The element V has a first ionization energy of 651 kJ/mol. Cr's first ionization energy is 653 kJ/mol.